TaBi₃O₇ [P1̄], electrons / HSE06 + spin-orbit coupling / maximum power factor divided by relaxation time at 300 K: 15 ×10¹⁰ W/(m K² s) / maximum power factor divided by relaxation time at 600 K: 16 ×10¹⁰ W/(m K² s) / maximum power factor divided by relaxation time at 900 K: 15 ×10¹⁰ W/(m K² s)
GaMoZr [Imma] / r²SCAN / formation energy from the elements: -0.39 eV per atom
InZnV₄C₂ [P6̄m2] / r²SCAN / avg. Bader charge (V): 1.20 e / avg. Bader charge (Zn): -0.57 e / avg. Bader charge (In): -0.52 e / avg. Bader charge (C): -1.84 e
ordered Cu₂NiSi₀.₅Ge₀.₅O₅ [Cm], +2.25% [001] uniaxial strain, lateral dimensions fixed / PBEsol+DMFT / largest local d moment surviving at long times in the paramagnet: 1.888 μB / largest instantaneous d-electron local moment: 1.918 μB
Nb₂HfN₃ [P6̄m2] / GGA-PBEsol / wavenumber of the lowest-lying optical phonon at the Brillouin zone centre (negative if imaginary): 68.75 1/cm / phonon-limited in-plane resistivity ρab at 300 K: 25.84 μΩ·cm / e-ph resistivity at 300 K (I ∥ c): 42.27 μΩ·cm / electron-phonon interaction constant lambda: 0.325 / electron mean free path (EMFP) at 300 K: 7.592 nm
Pt₂Mg₅La [Immm] / r²SCAN / plasma frequency ωp: 4.78 eV / RMS Fermi velocity: 6.28 ×10⁵ m/s / product of resistivity and mean free path: 14.5 ×10⁻¹⁶ Ω m² / minimum plasma frequency: 4.28 eV / maximum plasma frequency: 5.21 eV / figure of merit ρλ along the optimal transport axis: 11.8 ×10⁻¹⁶ Ω m²
elpasolite cesium sodium yttrium chloride / r²SCAN + spin-orbit coupling / valence-band spin splitting: 0.00 meV / α (VB spin splitting): 0.00 eV Å / conduction-band spin-orbit splitting ΔSO: 0.051 eV / CB spin splitting: 0.00 meV / CB spin-splitting coefficient α: 0.00 eV Å
Cu2HgSnTe4 [I-42m], Sb substituting for Sn, 1 in 4 / HSE / computed electronic gap between occupied and empty levels: 0.000 eV
Bi₂CaO₆ (101) surface [P4₂/mnm], terminated by a half layer of O, with a half layer of Ca, a half layer of O and BiO beneath / r²SCAN / perpendicular relaxation of the outermost oxygen atoms away from the slab's central plane: 0.03 Å
CaIrO₃ (calcium iridate) [Cmcm] / HSE / computed band gap: 1.32 eV [experimental value: band gap = 0.34 eV (post-perovskite, resistivity)]
Zr3Au2Zn4, (001) film, about 14 Å thick ({10-11} on the underlying hexagonal axes), with Mg for the outermost Zn / HSE12s / computed band gap: 0.00 eV
Mg2PN3 [Cmc21] / r²SCAN (remark: signs depend on the cell's orientation) / electronic contribution to the Pockels coefficient r33: 0.06 pm/V / electronic contribution to the Pockels coefficient r13: -0.23 pm/V / electronic contribution to the Pockels coefficient r42: -0.33 pm/V / electronic contribution to the Pockels coefficient r23: -0.34 pm/V / electronic contribution to the Pockels coefficient r51: -0.23 pm/V
ZnKSF [P6₃mc] / r²SCAN / effective mass of electrons: 0.30 m_e
NdPr₂Ce₃N₆ [C2/m] / HSE (remark: 4f levels left out) / computed band gap: 0.00 eV
Tm2Si2O7 [C2/m], at 600 K / r²SCAN / frequency at 50% cumulative lattice thermal conductivity for 100 nm grains: 76 1/cm / frequency at 90% cumulative lattice thermal conductivity for 100 nm grains: 415 1/cm
ordered Sn₀.₂₅Ge₀.₅Si₀.₂₅ [I4̄2d] / r²SCAN / 1D u_rms(Sn) at 298 K: 0.092 Å / 1D u_rms(Ge) at 298 K: 0.089 Å / 1D u_rms(Si) at 298 K: 0.087 Å